crystal  space group  method  atomic volume [Å3/atom]  experiment
Ni13In9  C2/m, no. 12  r²SCAN  14.5  -
MgIrAgIn  P-43m, no. 215  GGA-PBEsol  16.8  -
Rb4RaCl6  Cmcm  r²SCAN+rVV10  34.9  -
K4BiF  Cmcm, no. 63  r²SCAN+rVV10  33.2  -
Ni3Pd2CuSn2  Pm  GGA-PBEsol  13.8  -
Ti3Mn8Sn5  Pm-3m, no. 221  r²SCAN  17.0  -
GeBi2S2Te2  Imm2, no. 44  vdW-DF-cx  29.9  -
Zr2MnSi2  C2/m, no. 12  r²SCAN  16.2  -
Mg2MnReN4  I-42m  r²SCAN  12.7  -
Nb3Mo2Ru  P4/mmm, no. 123  PET-OMAD-S (machine-learned potential)  16.0  -
Cs3Sb2Br9  P-3m1, no. 164  r²SCAN+D4  37.6  volume 37.80 Å³/atom (diffraction)
Ba5Se4Br  Immm, no. 71  r²SCAN+rVV10  35.8  -
Zr3Ti3Au2  Pmm2  r²SCAN  18.8  -
RhPt2Sn  P4/mmm  MACE-MPA-0 (machine-learned potential)  16.2  -
GaH3  Immm, no. 71  DFT-LDA  8.8  -
Hf3LiAl2  P4/mmm, no. 123  DFT-LDA  17.8  -